DFT results

4H-ZnS (P63mc), +2.4% biaxial strain in the (0001) plane by GGA-PBEsol => lowest ω_opt(Γ) (< 0 if imaginary) 51.11 1/cm, average κ_L at room temperature 25.39 W/mK, in-plane (⊥ c) lattice thermal conductivity at room temperature 26.18 W/mK, c-axis phonon thermal conductivity κ_ph at room temperature 23.80 W/mK, orientation-averaged phonon thermal conductivity at room temperature for isotopically pure material 27.25 W/mK [measured: unstrained ZnS (F-43m): thermal conductivity = 27 W/(m K) (300 K); unstrained ZnS (phase not stated): thermal conductivity = 27 W/(m K) (grade ZnS(m)); unstrained ZnS (wurtzite, P63mc): thermal conductivity = 27 W/(m K) (in the basal plane)]
monoclinic hafnium oxide (P2_1/c), defect pair of a substitutional fluorine impurity at the oxygen site and a substitutional barium impurity at the hafnium site by r²SCAN => E_b for Ba_{Hf}^2- + F_{O}^+ ⇌ (Ba_{Hf}–F_{O})^- (energy cost of separating the pair) 1.00 eV, E_b for Ba_{Hf}^2- + F_{O}^- ⇌ (Ba_{Hf}–F_{O})^3- (energy cost of separating the pair) 0.92 eV